Calculated properties

Crystal & Symmetry & Method & Result & measured \\
\hline
ZrCrP & Pnma & DFT (r2SCAN) & energy above hull (E$_{hull}$) 21 meV/atom; cohesion energy 5.20 eV atom⁻¹; DOS(E$_F$) 0.26 per eV per atom; unrenormalised electronic heat capacity coefficient 1.86 mJ/(mol K²); density ρ 6.27 g/cm^3 & - \\
orthorhombic Sc$_7$Fe$_2$Se$_2$ & No. 44 & DFT (r2SCAN) & energy above hull (E$_{hull}$) 35 meV/atom; cohesion energy 4.55 eV atom⁻¹; DOS(E$_F$) 0.40 per eV per atom; unrenormalised electronic heat capacity coefficient 10.3 mJ/(mol K²); density ρ 4.41 g/cm^3 & - \\
monoclinic Ba$_2$NdAlO$_5$ & No. 4 & DFT (r2SCAN) & vibrational entropy at 50 K 29.7 J/(mol K); vibrational entropy at 100 K 82.8 J/(mol K); vibrational entropy at 200 K 172.8 J/(mol K); vibrational entropy at 298 K 241.2 J/(mol K); vibrational entropy at 600 K 381.6 J/(mol K); vibrational entropy at 1000 K 491.4 J/(mol K) & - \\
trigonal Hf$_4$VS$_8$Te$_2$ & No. 156 & PBEsol+DMFT & γ 56.69 mJ/(mol K²) & - \\
Ca2Au3ZnAl4 & P-4m2 & DFT (r2SCAN) & energy above hull (E$_{hull}$) 20 meV/atom; cohesion energy 3.64 eV atom⁻¹; DOS(E$_F$) 0.40 per eV per atom; unrenormalised electronic heat capacity coefficient 9.3 mJ/(mol K²); density ρ 7.06 g/cm^3; spin-orbit-corrected formation energy per atom -0.637 eV atom⁻¹ & - \\
rocksalt rubidium chloride (RbCl) & No. 225 & DFT-PBEsol & average linear CTE at 300 K 37.95 ppm/°C; Grüneisen constant γ at 300 K 1.620; C$_p$ at 300 K 51.72 J/(mol K); entropy at 298.15 K 95.30 J/(mol K) & linear thermal expansion coefficient = 36 10⁻⁶/K (300 K), Grüneisen parameter = 1.57 (NaCl structure, 298 K, thermodynamic), heat capacity = 52.4 J/(mol K) (298.15 K, evaluated compilation), standard entropy = 95.9 J/(mol K) (B1, 298.15 K) \\
orthorhombic Pd$_3$AuO$_6$ & No. 65 & DFT (r2SCAN) & energy above hull (E$_{hull}$) 38 meV/atom; cohesion energy 3.68 eV atom⁻¹; DOS(E$_F$) 0.23 per eV per atom; unrenormalised electronic heat capacity coefficient 5.5 mJ/(mol K²); density ρ 8.72 g/cm^3; spin-orbit-corrected formation energy per atom -0.406 eV atom⁻¹ & - \\
orthorhombic Zr$_3$BBi & No. 63 & DFT (r2SCAN) & energy above hull (E$_{hull}$) 0.0 meV/atom; cohesion energy 5.71 eV atom⁻¹; DOS(E$_F$) 0.49 per eV per atom; unrenormalised electronic heat capacity coefficient 5.80 mJ/(mol K²); density ρ 8.08 g/cm^3; spin-orbit-corrected formation energy per atom -0.586 eV atom⁻¹ & - \\
orthorhombic Mo$_3$FeB$_3$ & No. 63 & DFT (r2SCAN) & energy above hull (E$_{hull}$) 29 meV/atom; cohesion energy 6.18 eV atom⁻¹; DOS(E$_F$) 0.41 per eV per atom; unrenormalised electronic heat capacity coefficient 6.79 mJ/(mol K²); density ρ 8.64 g/cm^3 & - \\
tetragonal Ti$_3$Pt$_4$Sb$_4$ & No. 121 & DFT (r2SCAN) & heat capacity C$_v$ at 50 K 81 J/(mol K); heat capacity C$_v$ at 100 K 176 J/(mol K); heat capacity C$_v$ at 200 K 241 J/(mol K); heat capacity C$_v$ at 298 K 258 J/(mol K); heat capacity C$_v$ at 600 K 271 J/(mol K); heat capacity C$_v$ at 1000 K 273 J/(mol K) & - \\
stannite copper manganese tin selenide (Cu2MnSnSe4) & No. 121 & DFT (r2SCAN) & vibrational entropy at 50 K 48.0 J/(mol K); vibrational entropy at 100 K 123.2 J/(mol K); vibrational entropy at 200 K 236.8 J/(mol K); vibrational entropy at 298 K 311.2 J/(mol K); vibrational entropy at 600 K 447.2 J/(mol K); vibrational entropy at 1000 K 548.8 J/(mol K) & - \\
delta-strontium metasilicate (SrSiO3) & - & DFT (r2SCAN) & vibrational entropy at 50 K 7.5 J/(mol K); vibrational entropy at 100 K 25.5 J/(mol K); vibrational entropy at 200 K 62.5 J/(mol K); vibrational entropy at 298 K 93.5 J/(mol K); vibrational entropy at 600 K 163.5 J/(mol K); vibrational entropy at 1000 K 222.5 J/(mol K) & SrSiO3 (C2/c): standard entropy = 96.65 J/(mol K) (298 K) \\